{"compound": "InNbTeO5(TeO3)", "space_group": "Pca21", "method": "r²SCAN", "vibrational entropy at 50 K [J/(mol K)]": 22, "vibrational entropy at 100 K [J/(mol K)]": 71, "vibrational entropy at 200 K [J/(mol K)]": 172, "vibrational entropy at 298 K [J/(mol K)]": 256, "vibrational entropy at 600 K [J/(mol K)]": 436, "vibrational entropy at 1000 K [J/(mol K)]": 581}
{"compound": "CuO (cupric oxide)", "space_group": "P42/mmc", "method": "r²SCAN", "vibrational entropy at 50 K [J/(mol K)]": 2.6, "vibrational entropy at 100 K [J/(mol K)]": 10.2, "vibrational entropy at 200 K [J/(mol K)]": 26.6, "vibrational entropy at 298 K [J/(mol K)]": 40.8, "vibrational entropy at 600 K [J/(mol K)]": 71.4, "vibrational entropy at 1000 K [J/(mol K)]": 95.8, "experiment": "CuO (tenorite, C2/c): standard entropy 42.63 J/(mol K) (298.15 K)"}
{"compound": "In(SeO3)F", "space_group": "P-1", "method": "r²SCAN", "vibrational entropy at 50 K [J/(mol K)]": 13.8, "vibrational entropy at 100 K [J/(mol K)]": 43.8, "vibrational entropy at 200 K [J/(mol K)]": 99.0, "vibrational entropy at 298 K [J/(mol K)]": 141.6, "vibrational entropy at 600 K [J/(mol K)]": 232.2, "vibrational entropy at 1000 K [J/(mol K)]": 305.4}
{"compound": "Mg4B6O12Se", "space_group": "I-43m", "method": "r²SCAN", "vibrational entropy at 50 K [J/(mol K)]": 12, "vibrational entropy at 100 K [J/(mol K)]": 51, "vibrational entropy at 200 K [J/(mol K)]": 156, "vibrational entropy at 298 K [J/(mol K)]": 264, "vibrational entropy at 600 K [J/(mol K)]": 547, "vibrational entropy at 1000 K [J/(mol K)]": 807}
{"compound": "MnTiGeO6", "space_group": "P42nm", "method": "r2SCAN+U", "vibrational entropy at 50 K [J/(mol K)]": 2.7, "vibrational entropy at 100 K [J/(mol K)]": 18.9, "vibrational entropy at 200 K [J/(mol K)]": 72.9, "vibrational entropy at 298 K [J/(mol K)]": 127.8, "vibrational entropy at 600 K [J/(mol K)]": 256.5, "vibrational entropy at 1000 K [J/(mol K)]": 364.5}
{"compound": "Ca2TiMoO6", "space_group": "P-1", "method": "r2SCAN+U", "vibrational entropy at 50 K [J/(mol K)]": 7, "vibrational entropy at 100 K [J/(mol K)]": 37, "vibrational entropy at 200 K [J/(mol K)]": 117, "vibrational entropy at 298 K [J/(mol K)]": 188, "vibrational entropy at 600 K [J/(mol K)]": 340, "vibrational entropy at 1000 K [J/(mol K)]": 462}
{"compound": "ZrVO4", "space_group": "C2/m", "method": "r2SCAN+U", "vibrational entropy at 50 K [J/(mol K)]": 5.4, "vibrational entropy at 100 K [J/(mol K)]": 23.4, "vibrational entropy at 200 K [J/(mol K)]": 68.4, "vibrational entropy at 298 K [J/(mol K)]": 108.0, "vibrational entropy at 600 K [J/(mol K)]": 196.2, "vibrational entropy at 1000 K [J/(mol K)]": 268.8}
{"compound": "SrSO4 (strontium sulfate)", "space_group": "P21/c", "method": "r²SCAN", "vibrational entropy at 50 K [J/(mol K)]": 10.2, "vibrational entropy at 100 K [J/(mol K)]": 36.0, "vibrational entropy at 200 K [J/(mol K)]": 82.8, "vibrational entropy at 298 K [J/(mol K)]": 118.8, "vibrational entropy at 600 K [J/(mol K)]": 199.2, "vibrational entropy at 1000 K [J/(mol K)]": 268.8, "experiment": "SrSO4 (celestite, Pnma): standard entropy 117 J/(mol K) (298.15 K)"}
{"compound": "Ba3AgSbO6", "space_group": "R-3c", "method": "r²SCAN", "vibrational entropy at 50 K [J/(mol K)]": 40, "vibrational entropy at 100 K [J/(mol K)]": 110, "vibrational entropy at 200 K [J/(mol K)]": 227, "vibrational entropy at 298 K [J/(mol K)]": 315, "vibrational entropy at 600 K [J/(mol K)]": 491, "vibrational entropy at 1000 K [J/(mol K)]": 627}
{"compound": "PtTe", "space_group": "R-3m", "method": "r2SCAN+rVV10", "vibrational entropy at 50 K [J/(mol K)]": 12.4, "vibrational entropy at 100 K [J/(mol K)]": 33.2, "vibrational entropy at 200 K [J/(mol K)]": 63.0, "vibrational entropy at 298 K [J/(mol K)]": 81.8, "vibrational entropy at 600 K [J/(mol K)]": 116.2, "vibrational entropy at 1000 K [J/(mol K)]": 141.4, "experiment": "standard entropy 81.22 J/(mol K) (298.15 K, third-law entropy from heat capacity)"}
{"compound": "pyrochlore Tm2Ru2O7", "method": "r²SCAN", "vibrational entropy at 50 K [J/(mol K)]": 16, "vibrational entropy at 100 K [J/(mol K)]": 56, "vibrational entropy at 200 K [J/(mol K)]": 142, "vibrational entropy at 298 K [J/(mol K)]": 218, "vibrational entropy at 600 K [J/(mol K)]": 383, "vibrational entropy at 1000 K [J/(mol K)]": 517}
{"compound": "half-Heusler YNiBi", "method": "r²SCAN", "vibrational entropy at 50 K [J/(mol K)]": 12.9, "vibrational entropy at 100 K [J/(mol K)]": 42.0, "vibrational entropy at 200 K [J/(mol K)]": 85.5, "vibrational entropy at 298 K [J/(mol K)]": 113.7, "vibrational entropy at 600 K [J/(mol K)]": 165.0, "vibrational entropy at 1000 K [J/(mol K)]": 203.1}
{"compound": "ZnPt(CN)4 (zinc tetracyanoplatinate)", "space_group": "P42/mcm", "method": "r²SCAN", "vibrational entropy at 50 K [J/(mol K)]": 34, "vibrational entropy at 100 K [J/(mol K)]": 80, "vibrational entropy at 200 K [J/(mol K)]": 162, "vibrational entropy at 298 K [J/(mol K)]": 226, "vibrational entropy at 600 K [J/(mol K)]": 362, "vibrational entropy at 1000 K [J/(mol K)]": 473}
{"compound": "CsBe4(BO3)3", "space_group": "Pnma", "method": "r²SCAN", "vibrational entropy at 50 K [J/(mol K)]": 17, "vibrational entropy at 100 K [J/(mol K)]": 53, "vibrational entropy at 200 K [J/(mol K)]": 131, "vibrational entropy at 298 K [J/(mol K)]": 207, "vibrational entropy at 600 K [J/(mol K)]": 410, "vibrational entropy at 1000 K [J/(mol K)]": 598}
{"compound": "NiPt2Se6", "space_group": "C2/m", "method": "r2SCAN+rVV10", "vibrational entropy at 50 K [J/(mol K)]": 30.6, "vibrational entropy at 100 K [J/(mol K)]": 98.1, "vibrational entropy at 200 K [J/(mol K)]": 216.9, "vibrational entropy at 298 K [J/(mol K)]": 297.9, "vibrational entropy at 600 K [J/(mol K)]": 450.0, "vibrational entropy at 1000 K [J/(mol K)]": 563.4}
{"compound": "Nb4Co5Bi5", "space_group": "I-4", "method": "r²SCAN", "vibrational entropy at 50 K [J/(mol K)]": 46, "vibrational entropy at 100 K [J/(mol K)]": 153, "vibrational entropy at 200 K [J/(mol K)]": 335, "vibrational entropy at 298 K [J/(mol K)]": 462, "vibrational entropy at 600 K [J/(mol K)]": 697, "vibrational entropy at 1000 K [J/(mol K)]": 874}
{"compound": "χ-WCo3", "method": "r²SCAN", "vibrational entropy at 50 K [J/(mol K)]": 5.2, "vibrational entropy at 100 K [J/(mol K)]": 27.2, "vibrational entropy at 200 K [J/(mol K)]": 74.4, "vibrational entropy at 298 K [J/(mol K)]": 109.2, "vibrational entropy at 600 K [J/(mol K)]": 176.0, "vibrational entropy at 1000 K [J/(mol K)]": 226.0}
{"compound": "Cs2GeF6 (cesium hexafluorogermanate)", "space_group": "Fm-3m", "method": "r²SCAN", "vibrational entropy at 50 K [J/(mol K)]": 54.0, "vibrational entropy at 100 K [J/(mol K)]": 118.8, "vibrational entropy at 200 K [J/(mol K)]": 216.0, "vibrational entropy at 298 K [J/(mol K)]": 287.1, "vibrational entropy at 600 K [J/(mol K)]": 430.2, "vibrational entropy at 1000 K [J/(mol K)]": 541.8}
{"compound": "hexagonal elpasolite Cs2NaAlF6", "method": "r²SCAN", "vibrational entropy at 50 K [J/(mol K)]": 35, "vibrational entropy at 100 K [J/(mol K)]": 97, "vibrational entropy at 200 K [J/(mol K)]": 204, "vibrational entropy at 298 K [J/(mol K)]": 285, "vibrational entropy at 600 K [J/(mol K)]": 445, "vibrational entropy at 1000 K [J/(mol K)]": 569}
{"compound": "Ca2MnZrO6", "space_group": "P21/c", "method": "r2SCAN+U", "vibrational entropy at 50 K [J/(mol K)]": 6, "vibrational entropy at 100 K [J/(mol K)]": 36, "vibrational entropy at 200 K [J/(mol K)]": 113, "vibrational entropy at 298 K [J/(mol K)]": 183, "vibrational entropy at 600 K [J/(mol K)]": 334, "vibrational entropy at 1000 K [J/(mol K)]": 456}
{"compound": "spinel ZnCr2Se4", "method": "r²SCAN", "vibrational entropy at 50 K [J/(mol K)]": 18.9, "vibrational entropy at 100 K [J/(mol K)]": 68.6, "vibrational entropy at 200 K [J/(mol K)]": 158.9, "vibrational entropy at 298 K [J/(mol K)]": 221.9, "vibrational entropy at 600 K [J/(mol K)]": 339.5, "vibrational entropy at 1000 K [J/(mol K)]": 427.7}
{"compound": "Ru2VGa", "space_group": "Fm-3m", "method": "r²SCAN", "vibrational entropy at 50 K [J/(mol K)]": 4.8, "vibrational entropy at 100 K [J/(mol K)]": 27.2, "vibrational entropy at 200 K [J/(mol K)]": 75.6, "vibrational entropy at 298 K [J/(mol K)]": 110.4, "vibrational entropy at 600 K [J/(mol K)]": 177.2, "vibrational entropy at 1000 K [J/(mol K)]": 227.6}
{"compound": "CuMg(SeO4)2", "space_group": "P21/c", "method": "r²SCAN", "vibrational entropy at 50 K [J/(mol K)]": 16, "vibrational entropy at 100 K [J/(mol K)]": 59, "vibrational entropy at 200 K [J/(mol K)]": 150, "vibrational entropy at 298 K [J/(mol K)]": 227, "vibrational entropy at 600 K [J/(mol K)]": 398, "vibrational entropy at 1000 K [J/(mol K)]": 541}
{"compound": "witherite (barium carbonate) (BaCO3)", "method": "r²SCAN", "vibrational entropy at 50 K [J/(mol K)]": 11.5, "vibrational entropy at 100 K [J/(mol K)]": 37.0, "vibrational entropy at 200 K [J/(mol K)]": 80.0, "vibrational entropy at 298 K [J/(mol K)]": 110.5, "vibrational entropy at 600 K [J/(mol K)]": 176.0, "vibrational entropy at 1000 K [J/(mol K)]": 232.5, "experiment": "standard entropy 112.1 J/(mol K) (witherite, 298.15 K)"}